Computed values

When NaNiVF7 (Imma) is calculated with r2SCAN+U, the E_f is -2.84 eV per atom.
When B19 TiAu (Pmma) (under biaxial strain of +1.5% in the (001) plane, other dimensions fixed) is calculated with AM05, the DOS near E_F (about ±0.2 eV) is 1.144 states/eV per atom, the mean Fermi velocity ⟨v_F⟩ is 2.795 10⁵ m/s, the spin polarization near E_F is 11.48 %, the maximum local spin moment is 0.426 Bohr magnetons, the strain energy is 8.156 meV per atom and the avg. in-plane stress (+ = tension) is 4.998 GPa. Experiment gives unstrained TiAu (orthorhombic Pmma) an ordered moment of 0.15 μB (for Ti, neutron diffraction).